The measured first ionisation energy of hydrogen is 13.60 eV.

Helium's first ionisation energy is 24.59 eV.

The first ionisation energy of the lithium atom is 5.39 eV.

What is the first ionisation energy of beryllium? It is 9.32 eV.

The element boron has a first ionisation energy of 8.30 eV.

For carbon, the first ionisation energy is 11.26 eV.

In the gas phase, nitrogen has a first ionisation energy of 14.53 eV as a free atom.

Oxygen has a first ionisation energy of 13.62 eV.

Fluorine's first ionisation energy is 17.42 eV.

Neon has a first ionisation energy of 21.56 eV.